Calculated properties

[HSE] RbSm3F10 [Fm-3m], (100) surface, ending in Sm over half a plane of Rb and 4 F, from the bulk band edges (remark: 4f levels left out): surface ionization energy = 9.00 eV
[r2SCAN+SOC] full-Heusler VRu2Si, 10 GPa (remark: not the ground state): density of states within about 0.2 eV of the Fermi level = 0.526 states/eV per atom, largest spin moment on one atom = 1.020 μB, largest orbital moment on one atom, in size = 0.007 μB
[rev-vdW-DF2] TiIrO4, (110) thin film, approximately 9 Å in thickness, {100}-oriented with respect to the parent tetragonal axes: work function = 6.83 eV
[r²SCAN] BaNiPdSn2 [I-4m2]: mean Bader basin volume (Ba) = 27.1 Å³, mean Bader basin volume (Ni) = 18.4 Å³, mean Bader basin volume (Pd) = 23.1 Å³, mean Bader basin volume (Sn) = 26.9 Å³
[r2SCAN+rVV10] SiSeS [Ima2]: electron mass (along b) = 0.64 m_e, electron mass (along c) = 0.67 m_e, electron mass (along a) = 2.7 m_e
[r2SCAN+rVV10] HgInAsSe [R3m]: highest mode slope = 5.8 cm-1/GPa, highest mode Gruneisen parameter = 1.48, least Gruneisen parameter of modes from 50 cm-1 = 1.1, bulk modulus = 56 GPa
[r²SCAN] ZnSnTeO6 [P-31c]: hole mass (in the ab plane) = 11 m_e, hole mass (along c) = 2.0 m_e
[r²SCAN] NaGeTaO5 [C2/c], temperature: 300 K: median free path (heat carriers) = 6.7 nm, median speed (heat carriers) = 2.8 km/s, median lifetime (heat carriers) = 2.4 ps
[DFT-LDA] Ag2SnGeCl6 [R3] (remark: doubtful: it includes the strain energy of another functional's geometry): energy of formation = -0.79 eV per atom
[PBEsol+DMFT] C12H20CoN2O12 [C2/m]: largest lasting moment of a d shell in the paramagnet = 2.878 μB, largest instantaneous moment of a d shell = 2.898 μB
[GGA-PBEsol] UCo3 [C2/m], Co-site Fe (Fe_Co) (site 1 of 3), site fraction 1/27: density of states within about 0.4 eV of the Fermi level = 1.611 states/eV per atom
[HSE] SmPO4 [P6422]: electronic permittivity = 2.69, refractive index = 1.64, birefringence = 0.090, reflectance below the gap = 0.059, electronic polarisability = 7.73 Å³ per formula unit
[r²SCAN] Ba3AgAu2 [Cmmm]: volume = 32.3 Å³ per atom
[GGA-PBEsol] MgGa2S4 [Cmcm]: volume = 17.4 Å³ per atom [measured: MgGa2S4 (C2/c): volume = 20.81 Å³/atom (diffraction)]
[r²SCAN] NaCuZrS3 [Cmcm]: electron mass (along a) = 0.31 m_e, electron mass (along b) = 3.6 m_e, electron mass (along c) = 6.0 m_e
[HSE] Cu3ScSe3 [R-3]: birefringence at 193 nm on HSE06's bands = 0.304, refractive index at 193 nm on HSE06's bands = 2.29